DFT results

## CuAu-ordered InGaP2, substitutional Cu impurity at the Ga site (CuGa)
the study of a defect (r²SCAN, against HSE06's band edges, with one trapped carrier's self-interaction removed) results
E_f(defect) at E_F = (E_V + E_C)/2 for the most favorable chemical potentials: 1.03 eV

## cubic CaSiO3 perovskite (Pm-3m, #221)
AFQMC results
V/N: 9.1 A^3/atom
experimental value: CaSiO3 (P-1): volume = 13.23 Å³/atom (diffraction)

## Li2O2 (P-62m), holes
r²SCAN+SOC results
highest power factor normalised by the relaxation time at 300 K: 15 ×10¹⁰ W/(m K² s)
highest power factor normalised by the relaxation time at 600 K: 39 ×10¹⁰ W/(m K² s)
highest power factor normalised by the relaxation time at 900 K: 62 ×10¹⁰ W/(m K² s)

## SrTiH5 (Pnma, #62)
HSE06 results
computed direct gap E_g^dir: 1.87 eV